First-principles data

crystal & space group & system & functional & remark & result & measured \\
\hline
K1 Na1 Te3 Zr1 & P21/m, monoclinic & - & r2SCAN+rVV10 & - & net magnetization 0.0 μB per atom & - \\
C1 Mo1 Nb1 Si1 & P3m1, trigonal & - & r²SCAN & doubtful & phonon contribution to the basal-plane electrical resistivity at room temperature 135.2 μΩ-cm; phonon-limited resistivity along the c axis at room temperature 129.4 μΩ-cm; electron-phonon coupling constant λ 1.328; electron mean free path (EMFP) at room temperature 1.061 nm & - \\
Mg1 Pd2 Si2 & I4/mmm, tetragonal & (103) facet & r²SCAN & - & vacuum work function 4.4 eV & - \\
Ba1 Fe2 O4 & P21, monoclinic & - & r2SCAN+U & - & V/N 16 Å3/atom & Ba1 Fe2 O4 (Cmc21): volume = 15.47 Å³/atom (diffraction) \\
Cs1 P1 & P212121, orthorhombic & - & r2SCAN+rVV10 & - & V/N 34 Å3/atom & - \\
Os3 Ta1 & Pm-3m, cubic & - & r²SCAN & - & density 20.94 g/cm^3; cohesive energy 8.23 eV per atom; DOS(EF) 0.97 per eV per atom & - \\
Br2 Nb1 Se2 & C2/m, monoclinic & - & vdW-DF-cx & - & net magnetization 0.0 μB per atom & - \\
Bi1 F6 K1 & R-3, rhombohedral & - & PBE & - & net magnetization 0.0 μB per atom & - \\